formula, symmetry, case, functional, result, measured
ZnTe (zinc telluride), "F-43m, No. 216", -, DFT-r2SCAN, mean atomic volume 28.5 A^3/atom, volume 28.22 Å³/atom (diffraction)
β-triboron silicide, -, H interstitial defect, "r²SCAN, against HSE06's band edges", "defect donor level below the conduction band edge 0.51 eV; deepest defect level measured from the nearest band edge 0.51 eV; defect acceptor level above the valence band edge 1.67 eV; E_f(H_i⁺, E_F = E_VBM) 0.32 eV", -
Bi3GaO6, P21/c, -, DFT-HSE06, calculated minimum direct energy gap 3.14 eV; calculated energy gap including spin-orbit interaction 2.72 eV; calculated lowest direct energy gap with spin–orbit effects 2.85 eV, -
In3ZnPt12, "P4/mmm, No. 123", -, DFT-r2SCAN, reflectance (λ = 450 nm) 60 %; reflectance (λ = 550 nm) 70 %; reflectance (λ = 633 nm) 64 %; reflectance (λ = 650 nm) 62 %, -
Sc2Se3 (scandium sesquiselenide), "Fddd, No. 70", (103)-oriented surface, DFT-r2SCAN, surface energy γ 0.48 J/m2, -
PuCrSr2O6, "P-1, No. 2", -, r²SCAN+U, m_e* 16.00 m0, -
V4Ti2O9, "P-3c1, No. 165", -, r²SCAN+U, shear modulus 96 GPa; Young modulus 250 GPa, -
Na3Cd2PtO6, C2/m, -, DFT-r2SCAN, mean atomic volume 12.3 A^3/atom, -